Simulation summary

compound; space group; expt.; theory; remark; log moment slope with log volume; hydrostatic bulk modulus [GPa]
Pd5V4; I4/mmm; -; r²SCAN; -; 2.72; 165
CoCu2La2; C2/m; -; r²SCAN; -; 1.75; 55.1
CeO4V; I41/amd; bulk modulus = 125 GPa (zircon, powder, 300 K, high-pressure synchrotron XRD); r2SCAN+U; -; 0.41; 110
Ba3O9PdTe2; P-3m1; -; r²SCAN; -; 0.36; 125
As2Co2Pr; I4/mmm; -; r²SCAN; 4f moments left out; 0.91; 101
FeMoNbTa; F-43m; -; r²SCAN; -; 3.83; 204
SrCo2AsN; Cmcm; -; r²SCAN; -; 1.68; 93.4
CrPd6Rh; P4/mmm; -; r²SCAN; -; 1.04; 180